* K2NiF4-type Ca₂GeO₄, (100)-plane biaxial strain: +0.75%: PBEsol V/N 11.8 Å³ per atom [experiment: unstrained Ca2GeO4 (Pnma): volume 14.46 Å³/atom (295 K, diffraction)]
* monoclinic NiB [C2/c, No. 15], Ga_B, 1-in-16 replacement: r2SCAN+SOC near-Fermi-level density of states (DOS, window half-width ≈ 0.4 eV) 0.435 states/eV per atom
* orthorhombic RbC₆O₂Br₄ [P2₁2₁2₁, No. 19]: r2SCAN shifted to the HSE06 gap α_dir(589 nm) 0.00 per μm
* triclinic Tl₄GeSiSe₆ [P1, No. 1]: r2SCAN+rVV10 zz component of the Ge electric-field-gradient tensor in its principal axis system -6.13 ×10²¹ V/m², germanium electric field gradient (EFG) asymmetry parameter 0.77, abs(CQ) for Ge 29.1 MHz, frequency of the uppermost Ge NQR line 4.60 MHz, zz component of the Si electric-field-gradient tensor in its principal axis system -2.11 ×10²¹ V/m², silicon electric field gradient (EFG) asymmetry parameter 0.90
* tetragonal Ba₃Hf₂O₇ [I4/mmm, No. 139]: r2SCAN fraction of the positive contribution to thermal expansion canceled by modes with negative Grüneisen parameters at 300 K (r2SCAN) 1 %, direction-averaged CLTE at 300 K (full QHA with r2SCAN) 8.5 10⁻⁶/K, maximum directional CTE α_max (r2SCAN, 300 K) 10.6 10⁻⁶/K, minimum principal CTE α_min at 300 K (r2SCAN) 6.7 10⁻⁶/K, coefficient of linear thermal expansion α along the lowest-expansion axis (300 K, r²SCAN) 6.7 10⁻⁶/K
* 4H SiC(11-20) on P4/nmm BiOF(001): r2SCAN+rVV10 with HSE06 band edges valence band offset of SiC with respect to BiOF 2.47 eV, conduction band offset of SiC with respect to BiOF 1.41 eV
* hexagonal AgAuIn₂O₄ [P-6m2, No. 187]: HSE06 with spin–orbit coupling σa/τ (undoped, 600 K) 0.045 ×10¹⁸ per Ω m s, σa/τ (undoped, 900 K) 0.48 ×10¹⁸ per Ω m s, intrinsic c-axis conductivity normalised by the relaxation time τ at 600 K 0.031 ×10¹⁸ per Ω m s, intrinsic c-axis conductivity normalised by the relaxation time τ at 900 K 0.32 ×10¹⁸ per Ω m s
* chalcopyrite AgGaS2 [I-42d], (110) surface, ending in S over AgGa, from the bulk band edges: r2SCAN E_vac − E_VBM 6.07 eV
* orthorhombic Sb₂O₅ [Pbam, No. 55]: r2SCAN hole effective mass along [001] 0.77 m₀, a-axis hole effective mass 2.0 m₀, b-axis hole mass mh,b 3.9 m₀
* P4/nmm BiOF(001) on P-4m2 AlInAs2(001) [zincblende (100)]: r2SCAN+rVV10 with HSE06 band edges valence band offset of BiOF with respect to AlInAs₂ -3.24 eV
* orthorhombic Zr₂GaP [Cmcm, No. 63]: r2SCAN color coordinate L* 73, CIE 1976 a* coordinate -2, colour coordinate b* 0.00, C* value in CIELAB color space 2
* Bi4SnTe7 [P-3m1]: Boltzmann equation in r2SCAN+rVV10 fractional contribution of intermode tunnelling to κph at T = 300 K from the phonon Boltzmann equation in r2SCAN 13.79 %, max-to-min anisotropy ratio of the phonon thermal conductivity at 300 K from r²SCAN BTE calculations 2.89, lowest directional κL at 300 K (r2SCAN, phonon BTE) 0.57 W/m-K, average relative linewidth ⟨Γ/ω⟩ at 300 K from the r2SCAN phonon Boltzmann equation 2.51 %, average κL at 300 K (BTE, r2SCAN) 1.30 W/m-K
* monoclinic Cu₂SnS₃, F_S, 4a position (0.37, 0.09, 0.12), optimal growth conditions for forming this defect: r2SCAN with HSE06 band edges (remark: further charges may be stable) ΔEf(q = -1) with the Fermi energy at the VBM 1.69 eV, ΔEf(q = -2) with the Fermi energy at the VBM 2.94 eV
* monoclinic Sr₃CaSn₄O₁₂ [Pm, No. 6]: r2SCAN computed energy gap of the non-polar reference 2.52 eV
* Ag3PdF7 [Cm]: r2SCAN B/G ratio 4.13, longitudinal elastic wave velocity (vl) 3.35 km/s, shear wave velocity 1.43 km/s, mean sound velocity vm 1.62 km/s, Debye temperature TD 200 K, theoretical minimum κL 0.59 W/m-K
* rhombohedral AcAlF₆ [R-3m, No. 166]: r2SCAN V/N 12.2 Å³ per atom